Simulation summary

1. trigonal Mo3NbSe7Te (P3m1), biaxial ε∥ = -2%, (0001) plane: PBEsol+DMFT Sommerfeld constant 8.69 mJ/(mol K²)
2. hexagonal CHfScSn (P-6m2): r²SCAN distance to the convex hull 54 meV/atom, E_coh 6.15 eV atom⁻¹, DOS at the Fermi level 0.29 per eV per atom, unrenormalized Sommerfeld coefficient γ0 2.76 mJ/(mol K²), D_calc 8.30 g/cm3, energy of formation including the spin-orbit interaction -0.836 eV atom⁻¹
3. Rh3Zn (C2/m): r²SCAN distance to the convex hull 41 meV/atom, E_coh 4.62 eV atom⁻¹, DOS at the Fermi level 1.01 per eV per atom, unrenormalized Sommerfeld coefficient γ0 9.52 mJ/(mol K²), D_calc 11.39 g/cm3
4. cubic HfIrPdZn (F-43m): r²SCAN distance to the convex hull 80 meV/atom, E_coh 5.51 eV atom⁻¹, DOS at the Fermi level 0.46 per eV per atom, unrenormalized Sommerfeld coefficient γ0 4.28 mJ/(mol K²), D_calc 14.3 g/cm3, energy of formation including the spin-orbit interaction -0.738 eV atom⁻¹
5. tetragonal AlRh4(110) surface (I4/m), t_film = 4.2 Å: PBEsol+DMFT Sommerfeld constant 22.295 mJ/(mol K²)
6. Er2Ni2Sn (P4/mbm): r²SCAN (remark: 4f levels left out) distance to the convex hull 18 meV/atom, DOS at the Fermi level 0.54 per eV per atom, unrenormalized Sommerfeld coefficient γ0 6.35 mJ/(mol K²), D_calc 9.98 g/cm3, energy of formation including the spin-orbit interaction -0.621 eV atom⁻¹
7. NiBi2 alloyed with Pb at 6 of 16 Bi positions: r²SCAN volumetric change from elements to compound -10.11 %, enthalpy of formation 0.0280 eV/atom, energy above competing phases 0.0280 eV/atom
8. tetragonal Co2NbSi4Ta (P-4m2): PBEsol+DMFT Sommerfeld constant 19.280 mJ/(mol K²)
9. cubic ordered Ta0.75Nb0.25 (Fm-3m): PBEsol+DMFT Sommerfeld constant 3.259 mJ/(mol K²)
10. tetragonal Mn4Nb3Ti (P4/mmm): r²SCAN E_coh 4.63 eV atom⁻¹, DOS at the Fermi level 0.47 per eV per atom, unrenormalized Sommerfeld coefficient γ0 8.96 mJ/(mol K²), D_calc 8.15 g/cm3
11. cubic Cl8K6Mg (Fm-3m): r2SCAN, harmonic, at constant volume constant-volume heat capacity at 298 K (r2SCAN, harmonic approximation) 360 J/(mol K)
12. orthorhombic Ge2Hf3Ni(001) surface (Pnma), t_film = 10.2 Å: PBEsol+DMFT Sommerfeld constant 10.218 mJ/(mol K²)
13. SrRu2As2 (I4/mmm): r²SCAN λ 0.34, Σλ_ν/λ for the three lowest phonon branches (ν = 1–3) 57 %, superconducting Tc 0.00 K, superconducting critical temperature Tc (anisotropic calculation) 0.13 K, renormalized Sommerfeld coefficient γ0(1 + λep) 5.1 mJ/(K² mol of formula units), total density of states at EF (spin up + spin down) 0.32 per eV per atom; vs measured: Sommerfeld coefficient 4.1 mJ/(mol K²) (below 8 K, from the heat capacity, on a polycrystal)
14. orthorhombic CaGa5Rh2 (Immm): r²SCAN distance to the convex hull 80 meV/atom, E_coh 3.98 eV atom⁻¹, DOS at the Fermi level 0.37 per eV per atom, unrenormalized Sommerfeld coefficient γ0 7.04 mJ/(mol K²), D_calc 6.99 g/cm3
15. tetragonal Ga2InZn2 (I4/mmm): r²SCAN distance to the convex hull 55 meV/atom, E_coh 2.15 eV atom⁻¹, DOS at the Fermi level 0.28 per eV per atom, unrenormalized Sommerfeld coefficient γ0 3.30 mJ/(mol K²), D_calc 6.92 g/cm3
16. tetragonal AgPd2Pt (P4/mmm): PBEsol+DMFT Sommerfeld constant 15.688 mJ/(mol K²)
17. amorphous Al57Si43 oxide: r2SCAN+rVV10 (remark: a learned potential made the glass) vibrational entropy at 300 K 1.66 k_B per atom, zero point energy EZP 97.4 meV/atom
18. rhombohedral CoFe3NbZr (R3m): PBEsol+DMFT Sommerfeld constant 37.134 mJ/(mol K²)
19. ScZrIrZn (F-43m): r²SCAN distance to the convex hull 36 meV/atom, E_coh 5.28 eV atom⁻¹, DOS at the Fermi level 0.40 per eV per atom, unrenormalized Sommerfeld coefficient γ0 3.72 mJ/(mol K²), D_calc 9.20 g/cm3, energy of formation including the spin-orbit interaction -0.705 eV atom⁻¹
20. monoclinic Na4O3Zn (Cc): r2SCAN+U, quasi-harmonic to first order, at constant pressure, with the electrons' part, if any constant-pressure heat capacity Cp at 300 K calculated with r2SCAN+U 175.2 J/(mol K)
21. tetragonal FeNb2V (P4/mmm): r²SCAN distance to the convex hull 104 meV/atom, E_coh 5.51 eV atom⁻¹, DOS at the Fermi level 0.88 per eV per atom, unrenormalized Sommerfeld coefficient γ0 8.32 mJ/(mol K²), D_calc 8.12 g/cm3
22. AgMgZn2Se4 (I-42m): r2SCAN+rVV10 distance to the convex hull 116 meV/atom, E_coh 3.09 eV atom⁻¹, DOS at the Fermi level 0.61 per eV per atom, unrenormalized Sommerfeld coefficient γ0 11.52 mJ/(mol K²), D_calc 5.00 g/cm3
23. HoAsSe (Pnma): r²SCAN distance to the convex hull 0.0 meV/atom, DOS at the Fermi level 0.008 per eV per atom, unrenormalized Sommerfeld coefficient γ0 0.054 mJ/(mol K²), D_calc 8.03 g/cm3
24. NbCoNi2 (P4/mmm): r²SCAN distance to the convex hull 50 meV/atom, E_coh 5.28 eV atom⁻¹, DOS at the Fermi level 0.15 per eV per atom, unrenormalized Sommerfeld coefficient γ0 1.40 mJ/(mol K²), D_calc 9.39 g/cm3